* dipotassium disulfide in P6₃/mmc, #194, starting model isostructural with NiAs: PET-OMat-S (machine-learned potential) (remark: doubtful: it relaxed to a cell whose proportions differ from the given one's by over 8%) volume per atom 32.4 Å^3/atom
* strontium manganese rhodium germanide (SrMnRhGe₂) in I4̄m2, #119: r2SCAN volume per atom 19.3 Å^3/atom
* yttrium(III) iodide in P6₃/m, #176: PBEsol+U volume per atom 40.6 Å^3/atom [expt.: YI3 (R-3): volume 42.23 Å³/atom (293 K, diffraction)]
* lithium indium bismuth iodide (LiIn₂BiI₆) in R3, #146: PET-MAD-S 1.6 (machine-learned potential) volume per atom 45.1 Å^3/atom
* Li₂CaAg₄ intermetallic in I4/mmm, #139: r2SCAN volume per atom 19.2 Å^3/atom
* ordered Mg₀.₂₅Zn₀.₇₅O in P4̄m2, #115: MS2 volume per atom 11.9 Å^3/atom
* CuO₈RhS₂ in C2/m, #12: r2SCAN volume per atom 11.5 Å^3/atom
* rubidium cadmium iridium bromide (RbCdIrBr₆) in P312, #149: r2SCAN volume per atom 34.9 Å^3/atom
* Mo3S5Se in R3: r²SCAN+rVV10 volume per atom 19.1 Å^3/atom
* Cu₅Al intermetallic in Cmmm, #65: MACE-MPA-0 (machine-learned potential) volume per atom 12.3 Å^3/atom
* Ca2C in Fm-3m: PBEsol volume per atom 19.9 Å^3/atom
* Sr₂Cu intermetallic in C2/m, #12: r2SCAN volume per atom 37.7 Å^3/atom